Computed values

With DFT (r2SCAN), we obtain for ZrPtAl5 [P4/mmm] a dip position in the reflection spectrum of 460 nm and a reflectivity at the bottom of the spectral dip of 46 %.
Calculations on CaY₂S₄ [Pnma] with DFT (r2SCAN) yield a mean Bader effective charge QB of Ca of 1.55 e, a mean Bader effective charge QB of Y of 2.04 e and a mean Bader effective charge QB of S of -1.41 e.
Calculations on LiSn₂F₅ [Cc] with DFT (r2SCAN) yield an E_hull of 59 meV atom⁻¹, an E_coh of 4.10 eV atom⁻¹, a volumetric mass density of 4.73 g/cm³ and an E_form (SOC) of -2.531 eV atom⁻¹.
Calculations on magnesium substituting for copper in stannite-type Cu₂HgSiTe₄ with r2SCAN+rVV10 with HSE06 band edges yield a transition level ε(+/0) measured from the VBM of 0.84 eV and a transition level ε(+/0) measured down from the CBM of 0.01 eV.
Calculations on SrCoRh [P4/nmm] (double counting: fixed, bands: pbesol, kelvin: 600) with PBEsol+DMFT at 600 K with a fixed double counting, paramagnetic yield a band gap of the paramagnetic state from DMFT of 0.0 eV, a DMFT mass renormalization of 2.79, a DMFT Sommerfeld coefficient per mole of formula units of 53.3 mJ/(mol K²), a max. long-lived local moment mz (DMFT, PM phase) of 1.34 μ_B and a largest instantaneous local magnetic moment along one axis from DMFT of 1.78 μ_B.
With DFT (r2SCAN), we obtain for RhPdPt₄ [Fddd] a mean Bader effective charge QB of Rh of 0.27 e, a mean Bader effective charge QB of Pd of 0.14 e and a mean Bader effective charge QB of Pt of -0.10 e.
With DFT (r2SCAN), we obtain for Ca₂Ni₃SnGe [Pmma] a calculated VBM–CBM gap of 0.00 eV.
In the lab, InGaO3 (β-Ga2O3 type, C2/m) shows a band gap of 3.3 eV (approximate). Calculations on InGaO₃ [P6₁] with hybrid DFT (HSE06) yield a calculated VBM–CBM gap of 3.64 eV.
As measured, LaNiO3 (R-3c) has a volume of 11.30 Å³/atom (diffraction). Calculations on rhombohedral LaNiO₃ with DFT (r2SCAN) yield an average volume per atom of 11.3 A^3/atom.
Calculations on CaMgCoSnS4 [P21/m] with DFT (r2SCAN) yield a volumetric mass density of 3.35 g/cm³, an E_hull (compound itself excluded from the hull) of 118 meV atom⁻¹ and an E_coh of 4.12 eV atom⁻¹.
Experiment gives SnI4 (Pa-3) a volume of 46.07 Å³/atom (diffraction). With r2SCAN+D3(BJ), we obtain for stannic iodide (SnI₄) [P4̄3m] an average volume per atom of 46.6 A^3/atom.
With r2SCAN with HSE06 band edges, we obtain for the oxygen self-interstitial in Sr₄Bi₂O₉ [P2₁/c] (remark: further charges may be stable) a no-phonon line energy for electron trapping by the defect in charge state +1 of 1.26 eV, a relaxation energy for electron capture in charge state +1 of 0.87 eV, a mean energy of the phonons coupled to electron capture by a center of charge +1 of 51 meV, a lower-bound Huang-Rhys factor for capture of an electron by the defect with charge +1 of 16.9 and a classical barrier for nonradiative electron capture in the +1 charge state of 0.04 eV.